Simulation summary

DFT-r2SCAN run on BaLi2SiO4 (space group P6_3cm), temperature: 300 K finished: 100 × F_cubic/F_harmonic at classical thermal displacements = 16, percentage contribution of four-phonon processes to the scattering of heat-carrying phonons = 12, off-diagonal contribution to lattice thermal conductivity in percent = 44
DFT-r2SCAN run on AuPd4Fe3 (space group P4/mmm) finished: formation energy = -0.12 eV/atom
r²SCAN+U run on WCaSbO6 (space group C2/c) finished: maximum local spin magnetic moment μ_spin within a sphere = 0.43 Bohr magnetons
DFT-r2SCAN run on Heusler SnPd2Lu finished: computed E_g (with SOC) = 0.00 eV [experiment: band gap 0 eV (a metal, no gap)]
DFT-r2SCAN run on Pd9CuSb2 (space group P4/mmm) finished: reflectance at a wavelength of 450 nm = 62 %, reflectance at a wavelength of 550 nm = 64 %, reflectance at a wavelength of 633 nm = 65 %, reflectance at a wavelength of 650 nm = 65 %
DFT-r2SCAN run on Ag2ZnF6 (space group P21/c) finished: electric field gradient V_zz at Ag = -18.0 ×10²¹ V/m², EFG asymmetry parameter η at the Ag site = 0.30, electric field gradient V_zz at Zn = 4.79 ×10²¹ V/m², EFG asymmetry parameter η at the Zn site = 0.59, unsigned quadrupole coupling constant (QCC) of Zn = 14.1 MHz, highest-frequency Zn NQR line = 4.00 MHz
DFT-r2SCAN run on Ba2B4Se13 (space group P2_1/c) finished: computed direct gap E_g^dir = 1.62 eV
DFT-r2SCAN run on Ta2Nb10RuAu3 (space group Pmmm) finished: cell volume per atom = 17.6 Å³ per atom
r²SCAN+rVV10 run on YHBr3 (space group P2/c) finished: effective mass of holes at 8° to the a-axis = 0.98 m0, hole effective mass at 8 degrees from the direction perpendicular to the ab plane = 4.9 m0, hole effective mass along the b axis = 12 m0
r²SCAN+rVV10 run on melt-quenched amorphous As–Te–Se (37 at.% As, 17 at.% Te and 46 at.% Se) (remark: a learned potential made the glass) finished: mean Born charge of As = 1.69 e, mean Born charge of Se = -1.29 e, mean Born charge of Te = -0.17 e
DFT-r2SCAN run on AgNO3 (space group R3c) finished: ab-plane effective electron mass = 1.1 m0, electron mass parallel to the c-axis = 7.0 m0
DFT-r2SCAN run on AgMg3Sc2 (space group Pmm2) finished: average Bader volume per Sc atom = 17.3 Å^3, average Bader volume per Mg atom = 14.2 Å^3, average Bader volume per Ag atom = 37.9 Å^3
DFT-r2SCAN run on Ga5CuPd6 (space group P2/m) finished: palladium 4d occupation number per atom = 9.3, centre of gravity of the occupied Pd 4d states with respect to the Fermi energy = -3.68 eV, copper 3d occupation number per atom = 9.8, centre of gravity of the occupied Cu 3d states with respect to the Fermi energy = -2.53 eV, gallium 4s occupation number per atom = 1.0, centre of gravity of the occupied Ga 4s states with respect to the Fermi energy = -7.69 eV
DFT-HSE06 run on α-HC(NH2)2SnI3 (space group Amm2) finished: computed direct gap E_g^dir = 1.06 eV, computed E_g (with SOC) = 0.75 eV, computed minimum direct band gap with spin-orbit coupling = 0.75 eV
r²SCAN+rVV10 with HSE06 band edges run on rhombohedral LaAlO3(10-14) on top of orthorhombic RuSb2(110) finished: valence band lineup (film measured from the substrate) = -3.07 eV, conduction band lineup (film measured from the substrate) = 1.65 eV
DFT-r2SCAN run on Ga3Ni4Sr2Ge (space group P-4m2) finished: ε_2^inter(3 eV) = 6.9, ε_2^inter(5 eV) = 5.2